First-principles data

r2SCAN with HSE06 band edges run on PtGa2/c-BN(001) stack (remark: this method failed its lab check) finished: electron barrier = 3.81 eV, hole barrier = 1.97 eV
vdW-DF2 run on Sr3Zn (P4/mmm), biaxial ε∥ = +3%, (001) plane finished: computed band gap = 0.0 eV
AM05 run on HfAl2Mn3 (P4/mmm), +1.8% [100]/[001] shear strain finished: density of states within about 0.2 eV of the Fermi level = 1.054 states/eV per atom, spin polarisation near the Fermi level = -38.04 %, largest spin moment on one atom = 2.777 μB
r2SCAN+U run on BiMn2ScO6 (R3) finished: hole mass (in the ab plane) = 0.83 m_e, hole mass (along c) = 1.0 m_e
r²SCAN run on Co3Ni7 (Amm2) finished: resistivity times mean free path along worst axis = 8.72 ×10⁻¹⁶ Ω m², spin polarisation of current = 68 %
DD-RSH-CAM run on 8H-zinc sulfide, S_Zn defect, 2b position, fractional coordinates 1/3, 2/3, 0.75 finished: transition level above valence band (+2/+1) = 0.43 eV, transition level below conduction band (+2/+1) = 3.67 eV, transition level above valence band (+1/0) = 1.10 eV, transition level below conduction band (+1/0) = 3.00 eV, transition level above valence band (0/-1) = 2.62 eV, transition level below conduction band (0/-1) = 1.48 eV
r2SCAN+rVV10 run on LaGaBi2 (P6/mmm) (remark: metallic, and in good metals electrons carry most of the heat) finished: bulk over shear modulus = 1.71, longitudinal sound speed = 3.43 km/s, transverse sound speed = 1.97 km/s, mean sound speed = 2.19 km/s, Debye temperature = 212 K, minimum lattice thermal conductivity = 0.43 W/(m K)
r²SCAN run on GdMoB4 (Pbam) finished: other spins edge below the valence band top = 0.33 eV, other spins edge above the conduction band bottom = 0.01 eV
PET-OMat-S (machine-learned potential) run on 3R-silver gallium oxide finished: elastic constant C44 = 15.91 GPa, Poisson's ratio (Hill average) = 0.344
r²SCAN run on Ta5W4 (I4/mmm), (301) surface finished: surface energy = 3.0 J/m²
HSE06+SOC run on Ca5Al2Sb6 (Pbam), electron carriers finished: highest power factor over relaxation time (300 K) = 8.0 ×10¹⁰ W/(m K² s), highest power factor over relaxation time (600 K) = 14 ×10¹⁰ W/(m K² s), highest power factor over relaxation time (900 K) = 18 ×10¹⁰ W/(m K² s)
HSE run on SiO2 (P21/c) finished: computed least direct gap = 7.50 eV, computed band gap with spin-orbit coupling = 7.50 eV [observed: SiO2 (P42/mnm): optical gap 8.75 eV (single crystal, 290 K, optical absorption threshold); SiO2 (α-quartz, P3121): band gap 8.9 eV]